DFT results

At the r2SCAN meta-GGA level, orthorhombic Y2Ag3 (Fdd2) shows an electrons per atom (filled shells, Y 4d) of 2.1, a band centre from the Fermi level (filled shells, Y 4d) of -1.89 eV, an electrons per atom (filled shells, Ag 4d) of 9.8 and a band centre from the Fermi level (filled shells, Ag 4d) of -5.23 eV.
According to r2SCAN meta-GGA, tetragonal Ba2PtGa7 (P-4m2) has a permittivity at 633 nm (ε1) of -5.5 and a permittivity at 633 nm (ε2) of 24.
According to r2SCAN+rVV10, orthorhombic Ba2Sn3Sb6 (Pnma) has an elastic constant (C11) of 66.4 GPa, an elastic constant (C12) of 24.1 GPa, an elastic constant (C13) of 15.8 GPa, an elastic constant (C22) of 77.9 GPa, an elastic constant (C23) of 23.5 GPa and an elastic constant (C33) of 44.0 GPa.
At the HSE06 + SOC level, electrons as charge carriers in monoclinic BaSe2F10 (C2/c) shows a Seebeck coefficient at 300 K (doping 1e+18 per cm³) of -670 μV/K, a Seebeck coefficient at 300 K (doping 1e+19 per cm³) of -472 μV/K, a Seebeck coefficient at 300 K (doping 1e+20 per cm³) of -278 μV/K and a Seebeck coefficient at 300 K (doping 1e+21 per cm³) of -104 μV/K.
At the r2SCAN+rVV10 level, monoclinic CaPr2Te4 (P2/m) (remark: 4f moments left out) shows a magnetic moment of 0.0 μB per atom.
At the r2SCAN meta-GGA level, BaLa2PtO5 (P4/mbm) (at 300 K) shows a frequency below which heat is carried in 100 nm grains (50%) of 88 cm-1 and a frequency below which heat is carried in 100 nm grains (90%) of 333 cm-1.
According to r2SCAN with HSE06 band edges, iron at the aluminum position in tetragonal tricalcium aluminate (I4/mmm) has a zero phonon line (hole capture at charge -1) of 2.79 eV, a relaxation energy (hole capture at charge -1) of 1.25 eV, a mean phonon energy (hole capture at charge -1) of 62 meV, a lower bound on the Huang Rhys factor (hole capture at charge -1) of 20.2, a classical barrier to nonradiative capture (hole capture at charge -1) of 0.47 eV and an emission peak if radiative (hole capture at charge -1) of 1.54 eV.
At the r2SCAN meta-GGA level, tetragonal Ni2CuZn3 (100) (P4/mmm) (top layer a half layer of Zn, then Ni2Cu) shows a surface energy of 1.9 J/m².
At the r2SCAN+rVV10 level, BiOBr on SnSe2 shows a binding energy of 11.38 meV/Å², a spacing of 3.522 Å and an interface dipole of -0.044 eV.
At the r2SCAN meta-GGA level, rhombohedral Sc4Au3Sn (R-3m) shows a plasma frequency of 3.47 eV, a rms Fermi velocity of 4.29 ×10⁵ m/s, a resistivity times mean free path of 20.4 ×10⁻¹⁶ Ω m², a lowest plasma frequency of 3.42 eV, a highest plasma frequency of 3.49 eV and a resistivity times mean free path along best axis of 19.9 ×10⁻¹⁶ Ω m².
According to HSE06 + SOC, holes in Li3BS3 (Pnma) has a Seebeck coefficient at 900 K (doping 1e+18 per cm³) of 778 μV/K, a Seebeck coefficient at 900 K (doping 1e+19 per cm³) of 580 μV/K, a Seebeck coefficient at 900 K (doping 1e+20 per cm³) of 382 μV/K and a Seebeck coefficient at 900 K (doping 1e+21 per cm³) of 187 μV/K.
At the r2SCAN+rVV10 with HSE06 band edges level, fluorine at the sulfur position in berndtite (tin(IV) sulfide) (P-3m1) (optimal growth conditions for forming the defect) shows a formation energy with Fermi level at valence band top (charge +1) of -1.04 eV and a formation energy with Fermi level at valence band top (charge -1) of 3.26 eV.
At the HSEsol level, hcp Hf (P63/mmc) (+1% biaxial strain in the (10-10) plane, other dimensions held) shows a lowest optical phonon at the zone centre (negative if imaginary) of 49.38 cm⁻¹.
At the r2SCAN meta-GGA level, monoclinic PZT 60/40 (Cm) shows an electronic permittivity of 5.87, an ionic permittivity of 90.7, a refractive index of 2.42, a birefringence of 0.106, a reflectance below the gap of 0.173 and an electronic polarisability of 51.2 Å³ per formula unit. In the lab, PbZr0.6Ti0.4O3 (alloy, R3m) shows a refractive index of 2.45 (film, at 800 nm, ellipsometry).
According to r2SCAN meta-GGA, tetragonal Y2Pd4AlGe3 (P-4m2) has a width of hyperbolic range of 0.00 eV and a mean interband ε2 from 800 to 2500 nm of 29.
At the DFT (PBEsol) level, tetragonal VCo4Al5 (110) (P4/mmm) (4.0-Å-thick slab) shows a density of states within about 0.2 eV of the Fermi level of 1.234 states/eV per atom.
At the PBE0 level, boron at the aluminum position complexed with gallium at the aluminum position in aluminum nitride shows a transition level above valence band (+1/0) of 0.91 eV.
According to r2SCAN meta-GGA, rhombohedral ZnSn(BO3)2 (R-3) (at 600 kelvin) has a median free path (heat carriers) of 17 nm, a median speed (heat carriers) of 3.7 km/s and a median lifetime (heat carriers) of 4.0 ps.
At the HSE06 + SOC level, electrons as charge carriers in rhombohedral LiSr3NbO6 (R-3c) shows a highest power factor over relaxation time (300 K) of 20 ×10¹⁰ W/(m K² s), a highest power factor over relaxation time (600 K) of 33 ×10¹⁰ W/(m K² s) and a highest power factor over relaxation time (900 K) of 36 ×10¹⁰ W/(m K² s).
At the r2SCAN+U shifted to the HSE06 gap level, triclinic iron(II) pyrophosphate (P-1) shows a refractive index at long wavelengths of 1.73, an electronic permittivity of 2.98, a refractive index at 589 nm of 1.74, a birefringence at long wavelengths of 0.030, a birefringence at 589 nm of 0.033 and a Abbe number of 55.
At the EAM (force field) level, L12 NiAu3 (Pm-3m) shows a lowest optical phonon at the zone centre (negative if imaginary) of 82.92 cm⁻¹.
At the r2SCAN meta-GGA level, the (110) surface of Rh4Co (I4/m) (12.5 Å film) shows a magnetic moment of 0.9 μB per atom.
According to r2SCAN meta-GGA, tetragonal Ag8In (I4/mmm) has an elastic constant (C11) of 151 GPa, an elastic constant (C12) of 59.5 GPa, an elastic constant (C13) of 87.0 GPa, an elastic constant (C33) of 121 GPa, an elastic constant (C44) of 41.0 GPa and an elastic constant (C66) of 12.2 GPa.
At the r2SCAN with HSE06 band edges level, interstitial gallium in berlinite-type gallium orthophosphate (remark: further charges may be stable) shows a transition level above valence band (+3/+1) of 2.52 eV and a transition level below conduction band (+3/+1) of 4.17 eV.